At the GGA-PBEsol level, zinc-blende ZnSe (under an applied pressure of 2 GPa) shows a bulk modulus of 75 GPa. As measured, ZnSe (zincblende, F-43m) at ambient pressure has a bulk modulus of 62 GPa (ultrasonic). According to r²SCAN, Ti4C3S [P63/mmc] has a volume of 11.3 Å³ per atom. At the HSEsol level, trigonal RbKNaSb [No. 164] shows a calculated band gap of 0.90 eV. At the DFT-LDA level, rock-salt LiCl [Fm-3m] (+1.2% biaxial strain in the (001) plane) shows an electron effective mass of 0.46 electron masses. According to PBE+D3(BJ), trigonal ordered Al$_{0.25}$Ga$_{0.75}$Se$_{0.25}$S$_{0.75}$ [No. 156] has a lattice constant a of 3.635 Å, a lattice constant c of 15.71 Å, a density of 3.798 g/cm³, a mean distance to the nearest neighbour of 2.377 Å and a mean distance from Al to its 4 nearest neighbours of 2.374 Å. At the r2SCAN+D3(BJ) level, a nanosheet of monoclinic HfSSe [No. 11] (N = 2 layers) shows a cleavage energy of 0.33 J/m². According to r²SCAN, zinc-blende CdSe [No. 216] has a volume of 28.9 Å³ per atom. Measurements on CdSe (P63mc) find a volume of 28.05 Å³/atom (diffraction). According to GGA-PBEsol, rhombohedral ordered ScIn$_{0.5}$Ga$_{0.5}$O$_3$ [No. 146] (sheared by +3% between the [0001] and [11-20] axes) has an electron effective mass of 0.47 electron masses.